first-order quasi-harmonic phonons in HSE06 (with r²SCAN's k-mesh correction) run on cubic PmPd4Hg [F-43m, #216] finished: mean linear thermal expansivity αV/3 at 300 K from HSE06 = 16.1 ppm/°C, mean linear thermal expansion coefficient from 300 to 1000 K calculated with HSE06 = 16.4 ppm/°C, thermodynamic Grüneisen parameter at 300 K calculated with the HSE06 hybrid functional = 2.70, isochoric temperature derivative of pressure at 300 K from the HSE06 hybrid functional = 5.96 MPa/K, Reuss bound on the bulk modulus at 300 K calculated with the HSE06 hybrid functional = 116.8 GPa, isobaric molar heat capacity at 300 K using the HSE06 hybrid functional = 151.8 J/(mol K)
first-order quasi-harmonic phonons in HSE06 (with r²SCAN's k-mesh correction) run on monoclinic GeSi2N4 [P2_1/m, #11] finished: mean linear thermal expansivity αV/3 at 300 K from HSE06 = 1.1 ppm/°C, mean linear thermal expansion coefficient from 300 to 1000 K calculated with HSE06 = 2.5 ppm/°C, thermodynamic Grüneisen parameter at 300 K calculated with the HSE06 hybrid functional = 0.37, isochoric temperature derivative of pressure at 300 K from the HSE06 hybrid functional = 0.78 MPa/K, Reuss bound on the bulk modulus at 300 K calculated with the HSE06 hybrid functional = 233.3 GPa, isobaric molar heat capacity at 300 K using the HSE06 hybrid functional = 98.7 J/(mol K)
first-order quasi-harmonic phonons in HSE06 (with r²SCAN's k-mesh correction) run on orthorhombic MgAl2GeN4 [Pmn2_1, #31] finished: mean linear thermal expansivity αV/3 at 300 K from HSE06 = 3.5 ppm/°C, mean linear thermal expansion coefficient from 300 to 1000 K calculated with HSE06 = 5.2 ppm/°C, thermodynamic Grüneisen parameter at 300 K calculated with the HSE06 hybrid functional = 0.80, isochoric temperature derivative of pressure at 300 K from the HSE06 hybrid functional = 1.92 MPa/K, Reuss bound on the bulk modulus at 300 K calculated with the HSE06 hybrid functional = 183.5 GPa, isobaric molar heat capacity at 300 K using the HSE06 hybrid functional = 128.0 J/(mol K)
first-order quasi-harmonic phonons in HSE06 (with r²SCAN's k-mesh correction) run on tetragonal SrLa2Si6ON10 [P4bm, #100] finished: mean linear thermal expansivity αV/3 at 300 K from HSE06 = 3.5 ppm/°C, mean linear thermal expansion coefficient from 300 to 1000 K calculated with HSE06 = 4.9 ppm/°C, thermodynamic Grüneisen parameter at 300 K calculated with the HSE06 hybrid functional = 0.75, isochoric temperature derivative of pressure at 300 K from the HSE06 hybrid functional = 1.55 MPa/K, Reuss bound on the bulk modulus at 300 K calculated with the HSE06 hybrid functional = 145.2 GPa, isobaric molar heat capacity at 300 K using the HSE06 hybrid functional = 316 J/(mol K)
first-order quasi-harmonic phonons in HSE06 (with r²SCAN's k-mesh correction) run on K4Zn3F10 [I4/mmm] finished: mean linear thermal expansivity αV/3 at 300 K from HSE06 = 21.5 ppm/°C, thermodynamic Grüneisen parameter at 300 K calculated with the HSE06 hybrid functional = 1.46, isochoric temperature derivative of pressure at 300 K from the HSE06 hybrid functional = 3.79 MPa/K, Reuss bound on the bulk modulus at 300 K calculated with the HSE06 hybrid functional = 55.1 GPa, isobaric molar heat capacity at 300 K using the HSE06 hybrid functional = 398 J/(mol K), HSE06 volume at 300 K including vibrational effects = 14.76 A^3/atom
first-order quasi-harmonic phonons in HSE06 (with r²SCAN's k-mesh correction) run on rhombohedral GaSiPN4 [R3, #146] finished: mean linear thermal expansivity αV/3 at 300 K from HSE06 = 1.5 ppm/°C, mean linear thermal expansion coefficient from 300 to 1000 K calculated with HSE06 = 2.9 ppm/°C, thermodynamic Grüneisen parameter at 300 K calculated with the HSE06 hybrid functional = 0.47, isochoric temperature derivative of pressure at 300 K from the HSE06 hybrid functional = 1.01 MPa/K, Reuss bound on the bulk modulus at 300 K calculated with the HSE06 hybrid functional = 230.9 GPa, isobaric molar heat capacity at 300 K using the HSE06 hybrid functional = 98.7 J/(mol K)
first-order quasi-harmonic phonons in HSE06 (with r²SCAN's k-mesh correction) run on monoclinic HfZr2C2 [C2/m, #12] finished: mean linear thermal expansivity αV/3 at 300 K from HSE06 = 5.1 ppm/°C, mean linear thermal expansion coefficient from 300 to 1000 K calculated with HSE06 = 6.0 ppm/°C, thermodynamic Grüneisen parameter at 300 K calculated with the HSE06 hybrid functional = 1.21, isochoric temperature derivative of pressure at 300 K from the HSE06 hybrid functional = 2.59 MPa/K, Reuss bound on the bulk modulus at 300 K calculated with the HSE06 hybrid functional = 167.8 GPa, isobaric molar heat capacity at 300 K using the HSE06 hybrid functional = 100.0 J/(mol K)
first-order quasi-harmonic phonons in HSE06 (with r²SCAN's k-mesh correction) run on cristobalite-type BPO4 finished: mean linear thermal expansivity αV/3 at 300 K from HSE06 = 6.0 ppm/°C, mean linear thermal expansion coefficient from 300 to 1000 K calculated with HSE06 = 8.3 ppm/°C, thermodynamic Grüneisen parameter at 300 K calculated with the HSE06 hybrid functional = 0.51, isochoric temperature derivative of pressure at 300 K from the HSE06 hybrid functional = 1.01 MPa/K, Reuss bound on the bulk modulus at 300 K calculated with the HSE06 hybrid functional = 55.9 GPa, isobaric molar heat capacity at 300 K using the HSE06 hybrid functional = 77.4 J/(mol K) [experiment: linear thermal expansion coefficient = 9 10⁻⁶/K (298 to 1273 K), bulk modulus = 56 GPa (powder, high-pressure X-ray diffraction)]
first-order quasi-harmonic phonons in HSE06 (with r²SCAN's k-mesh correction) run on hexagonal CaGa2 [P6_3/mmc, #194] finished: mean linear thermal expansivity αV/3 at 300 K from HSE06 = 19.2 ppm/°C, thermodynamic Grüneisen parameter at 300 K calculated with the HSE06 hybrid functional = 1.56, isochoric temperature derivative of pressure at 300 K from the HSE06 hybrid functional = 2.87 MPa/K, Reuss bound on the bulk modulus at 300 K calculated with the HSE06 hybrid functional = 47.2 GPa, isobaric molar heat capacity at 300 K using the HSE06 hybrid functional = 73.2 J/(mol K), HSE06 volume at 300 K including vibrational effects = 21.69 A^3/atom
first-order quasi-harmonic phonons in HSE06 (with r²SCAN's k-mesh correction) run on Zn2SiO4-II finished: mean linear thermal expansivity αV/3 at 300 K from HSE06 = 2.6 ppm/°C, mean linear thermal expansion coefficient from 300 to 1000 K calculated with HSE06 = 4.0 ppm/°C, thermodynamic Grüneisen parameter at 300 K calculated with the HSE06 hybrid functional = 0.44, isochoric temperature derivative of pressure at 300 K from the HSE06 hybrid functional = 1.13 MPa/K, Reuss bound on the bulk modulus at 300 K calculated with the HSE06 hybrid functional = 143.5 GPa, isobaric molar heat capacity at 300 K using the HSE06 hybrid functional = 123.2 J/(mol K) [experiment: Zn2SiO4 (R-3): linear thermal expansion coefficient = 3.18 10⁻⁶/K (298 to 1273 K); Zn2SiO4 (phenakite type, R-3): heat capacity = 123.4 J/(mol K); Zn2SiO4 (willemite, R-3): Grüneisen parameter = 0.52 (high-temperature limit, thermal expansion)]
first-order quasi-harmonic phonons in HSE06 (with r²SCAN's k-mesh correction) run on monoclinic Mg3SeS2 [Cc, #9] finished: mean linear thermal expansivity αV/3 at 300 K from HSE06 = 5.7 ppm/°C, mean linear thermal expansion coefficient from 300 to 1000 K calculated with HSE06 = 6.7 ppm/°C, thermodynamic Grüneisen parameter at 300 K calculated with the HSE06 hybrid functional = 0.60, isochoric temperature derivative of pressure at 300 K from the HSE06 hybrid functional = 0.93 MPa/K, Reuss bound on the bulk modulus at 300 K calculated with the HSE06 hybrid functional = 54.3 GPa, isobaric molar heat capacity at 300 K using the HSE06 hybrid functional = 133.8 J/(mol K)
first-order quasi-harmonic phonons in HSE06 (with r²SCAN's k-mesh correction) run on Sc3HfSi4O13N [C2/m] finished: mean linear thermal expansivity αV/3 at 300 K from HSE06 = 2.7 ppm/°C, mean linear thermal expansion coefficient from 300 to 1000 K calculated with HSE06 = 4.0 ppm/°C, thermodynamic Grüneisen parameter at 300 K calculated with the HSE06 hybrid functional = 0.60, isochoric temperature derivative of pressure at 300 K from the HSE06 hybrid functional = 1.42 MPa/K, Reuss bound on the bulk modulus at 300 K calculated with the HSE06 hybrid functional = 173.7 GPa, isobaric molar heat capacity at 300 K using the HSE06 hybrid functional = 365 J/(mol K)